{"formula": "Mg₂PSb₃Si₂", "sg": "C2, monoclinic", "xc": "r2SCANh", "calculated E_g^dir [eV]": 1.52, "calculated band gap with SOC [eV]": 1.43, "crystallographic density D_x [g cm⁻³]": 3.81, "signed distance to the hull of all other phases (positive above) [meV/atom]": 103}
{"formula": "wurtzite BeSe", "sg": "P6₃mc, hexagonal", "case": "Br substituting for Se (Br_Se), in the growth that favours it most", "xc": "r2SCAN with HSE06 band edges", "formation energy in the +1 charge state with the Fermi level at the valence band maximum [eV]": -0.70, "formation energy in the 0 charge state with the Fermi level at the valence band maximum [eV]": 2.74, "formation energy in the -1 charge state with the Fermi level at the valence band maximum [eV]": 5.41}
{"formula": "KN₂P", "sg": "Fd-3m, cubic", "case": "on the lattice of RbPN2", "xc": "DFT (PBEsol)", "remark": "without LO-TO splitting", "highest Γ-point phonon frequency [cm⁻¹]": 1277}
{"formula": "O₇P₂Re", "sg": "P-1, triclinic", "xc": "r2SCAN shifted to the HSE06 gap", "direct-transition absorption onset at α = 1 × 10⁴ cm⁻¹ [eV]": 3.48, "calculated energy difference ΔE (absorption onset minus band gap) [eV]": 0.14, "direct-transition absorption onset at α = 10 × 10⁴ cm⁻¹ [eV]": 3.81, "linear absorption coefficient (direct transitions, 589 nm) [per μm]": 0.00, "ideal solar cell efficiency for a 0.5 μm thick absorber with direct absorption only [%]": 1.4}
{"formula": "Al₂Fe₃O₁₂Si₃", "sg": "Cc, monoclinic", "xc": "r2SCAN+U", "T_CW [K]": -11}
{"formula": "AgCoF₄", "sg": "Cmmm, orthorhombic", "xc": "r2SCAN+U", "effective mass of electrons [m0]": 5.60}
{"formula": "Tl3Sc3PaS8", "sg": "R-3m", "xc": "r2SCAN+rVV10", "energy above the convex hull [meV/atom]": 38, "E_coh [eV/atom]": 5.05, "crystallographic density D_x [g cm⁻³]": 5.45, "SOC-corrected formation energy [eV/atom]": -1.605}
{"formula": "Mo₂Si₃Ta₂W", "sg": "Ibam, orthorhombic", "xc": "r2SCAN meta-GGA", "Ta 5d electron count per atom (filled states)": 4.2, "mean energy of the filled tantalum 5d states measured from the Fermi level [eV]": -2.97, "W 5d electron count per atom (filled states)": 5.1, "mean energy of the filled tungsten 5d states measured from the Fermi level [eV]": -3.28, "Mo 4d electron count per atom (filled states)": 5.4, "mean energy of the filled molybdenum 4d states measured from the Fermi level [eV]": -2.85}
{"formula": "KCO2H", "sg": "Cmcm", "case": "+2% biaxial strain in the (100) plane", "xc": "mBJ", "median photon energy of the optical transitions [eV]": 16.75}
{"formula": "AgAlCdHgS₄", "sg": "I-4, tetragonal", "case": "carriers: electrons", "xc": "PBEsol, with HSE06's band energies", "μ_n from full matrix elements, maximum over axes [cm²/(V s)]": 290, "μ_n in the basal plane of a hexagonal, trigonal or tetragonal structure [cm²/(V s)]": 270, "electron mobility along the c axis of a tetragonal, trigonal or hexagonal crystal [cm²/(V s)]": 290, "product of the electron mobility and the 3/2 power of the relative DOS effective mass [cm²/(V s)]": 24, "electron transport relaxation time τ_e [fs]": 33, "absolute value of the Seebeck coefficient S at n = 10¹⁸ cm⁻³ (n-type, same model) [uV/K]": 260}
{"formula": "Sc3Ni4", "sg": "R-3", "xc": "r2SCAN meta-GGA", "average volume per atom [A^3/atom]": 15}
{"formula": "(01-12)-oriented 1:2 ordered perovskite Ba₃CaNb₂O₉ surface", "case": "terminated by a half-occupied layer of O, with BaNb beneath, from the bulk band edges", "xc": "HSE06 hybrid DFT", "surface electron affinity (EA) [eV]": 1.9}
{"formula": "B₂Fe₃Mn", "sg": "Fdd2, orthorhombic", "xc": "PBEsol+DMFT at 600 K with a fixed double counting, paramagnetic", "DMFT-calculated electronic gap of the paramagnet [eV]": 0.0, "DMFT quasiparticle mass enhancement m*/m_b": 2.42, "electronic specific heat coefficient γ per formula unit from dynamical mean-field theory [mJ/(mol K²)]": 68.5, "DMFT instantaneous local magnetic moment [Bohr magnetons]": 2.39, "long-time local moment from DMFT [Bohr magnetons]": 1.41}
{"formula": "IrO₆TeZn", "sg": "P-31c, trigonal", "xc": "HSE06 hybrid DFT", "calculated band gap [eV]": 1.3}
{"formula": "F₅Nb", "sg": "C2/m, monoclinic", "xc": "r2SCAN+rVV10 shifted to the HSE06 gap", "static refractive index n(0)": 1.62, "high-frequency dielectric constant": 2.62, "index of refraction at 589 nm": 1.64, "optical anisotropy Δn in the long-wavelength limit": 0.076, "birefringence (λ = 589 nm)": 0.081, "Abbe coefficient": 52}
{"formula": "NbVCo", "sg": "Amm2", "case": "(102) surface", "xc": "r2SCAN meta-GGA", "specific surface energy [J/m^2]": 2.8}
{"formula": "Cl₃In", "sg": "C2/m, monoclinic", "xc": "HSE06 hybrid DFT", "calculated E_g^dir [eV]": 4.97, "calculated band gap with SOC [eV]": 4.92}
{"formula": "α-FeP₄", "xc": "r2SCANh", "calculated band gap [eV]": 2.0, "experiment": "band gap 0.32 eV (monoclinic, 300 K, thermal gap, twice the resistivity activation energy, resistivity vs temperature)"}
{"formula": "Rb2Be2Si2O7", "sg": "Pnn2", "xc": "r2SCAN meta-GGA", "ionisation energy of a hydrogen-like donor [meV]": 303.87, "effective Bohr radius of a hydrogenic donor [Å]": 4.5, "static dielectric constant for point-charge screening": 5.9}
{"formula": "Mg4Ag2Zn", "sg": "R-3m", "xc": "r2SCAN meta-GGA", "average QTAIM atomic volume of Mg [Å³]": 7.6, "average QTAIM atomic volume of Ag [Å³]": 40.5, "average QTAIM atomic volume of Zn [Å³]": 25.7}
{"formula": "gordonite (MgAl₂(PO₄)₂(OH)₂·8H₂O)", "xc": "r2SCAN meta-GGA", "effective mass of electrons [m0]": 0.51}
{"formula": "BS", "sg": "P-3m1, trigonal", "case": "on the lattice of BSe", "xc": "CAM-B3LYP", "calculated smallest valence-to-conduction band gap at the same k-point [eV]": 6.856}
{"formula": "Ba₂Pd₆SbSn", "sg": "C2/m, monoclinic", "xc": "r2SCAN meta-GGA", "ρλ product along the least favorable axis [×10⁻¹⁶ Ω m²]": 44.8}
{"formula": "As₂O₈SrZn₂", "sg": "P2₁/c, monoclinic", "case": "Sr on the Zn site (Sr_Zn), site 4e at 0.43 0.07 0.72, in the growth that favours it most", "xc": "r2SCAN with HSE06 band edges", "remark": "further charges may be stable", "formation energy in the +2 charge state with the Fermi level at the valence band maximum [eV]": 0.71, "formation energy in the +1 charge state with the Fermi level at the valence band maximum [eV]": 0.05, "formation energy in the 0 charge state with the Fermi level at the valence band maximum [eV]": 1.20}
{"formula": "Ca2HfTiO6", "sg": "I4/m", "xc": "GLLB-SC", "remark": "doubtful", "effective mass of electrons [m0]": 1.16}
{"formula": "ErKO₈W₂", "sg": "C2/c, monoclinic", "case": "at 300 K", "xc": "r2SCAN meta-GGA", "phonon frequency at which cumulative κ_lat reaches 50% of the total [cm⁻¹]": 55, "phonon frequency at which cumulative κ_lat reaches 90% of the total [cm⁻¹]": 320}
{"formula": "C(110) [Fd-3m] covered by InN(10-10) [P6₃mc]", "xc": "r2SCAN+rVV10", "minimum interfacial distance [Å]": 1.48}
{"formula": "Br₈Ge₂PuTl", "sg": "P-1, triclinic", "xc": "r2SCAN+rVV10", "electron density-of-states effective mass [m0]": 12, "electron effective density of states (Nc) at 300 K [cm⁻³]": 1.1e+21, "spacing of the two lowest conduction bands in the spin channel of the CBM [eV]": 0.00, "energy offset to the CBM of the other spin channel [eV]": 1.34, "hole density-of-states effective mass [m0]": 16, "effective density of states at the valence band edge at 300 K [cm⁻³]": 1.7e+21}
{"formula": "As₂BaO₆", "sg": "C2/c, monoclinic", "case": "Sn substituting for As (Sn_As) (6-fold site), 1 in 8", "xc": "vdW-DF-C09", "remark": "doubtful: it includes the strain energy of another functional's geometry", "substitutional energy [eV]": 0.3}
{"formula": "C₇H₁₀NO₅P", "sg": "P-1, triclinic", "case": "at 2 GPa", "xc": "r2SCAN+D3(BJ)", "average volume per atom [A^3/atom]": 8, "experiment": "C7H10NO5P (P-1) at ambient pressure: volume 9.23 Å³/atom (100 K, diffraction)"}
{"formula": "Cu₂Na₂S₄Sn", "sg": "C2/m, monoclinic", "xc": "r2SCAN meta-GGA", "density of electronic states at ε_F [per eV per atom]": 0.031}
{"formula": "TlNiMo2O8", "sg": "P-3m1", "xc": "r2SCAN+U", "Tl 6s electron count per atom (filled states)": 1.4, "thallium 6s band centre (filled states only, valence band top at zero) [eV]": -3.49, "Tl 6p electron count per atom (filled states)": 0.6, "thallium 6p band centre (filled states only, valence band top at zero) [eV]": -4.14, "Ni 3d electron count per atom (filled states)": 8.1, "nickel 3d band centre (filled states only, valence band top at zero) [eV]": -3.01}